1. orthorhombic ZrNb₃Si₂ (Fmm2): SevenNet-l3i5 (machine-learned potential) average volume per atom 17.2 Å³/atom
2. FeB2 (P6/mmm): WC average volume per atom 7.2 Å³/atom [experiment: volume 8.12 Å³/atom (diffraction)]
3. BeMg3Te4 (P-43m): SevenNet-l3i5 (machine-learned potential) average volume per atom 31.5 Å³/atom
4. cubic ordered CdTe₀.₂₅Se₀.₇₅ (P4̄3m): BLYP average volume per atom 32.6 Å³/atom
5. monoclinic CaO₂ (C2/c): DFT (LDA) average volume per atom 11.7 Å³/atom
6. rhombohedral GeAs₂Te₄ (R3̄m), without spin polarization: r2SCAN+rVV10 average volume per atom 27.5 Å³/atom
7. orthorhombic Cu₃PSe₂S₂ (Pmn2₁): DFT-r2SCAN average volume per atom 18.6 Å³/atom
8. Hg2Ge2AsP3 (C2): r2SCANh average volume per atom 22.9 Å³/atom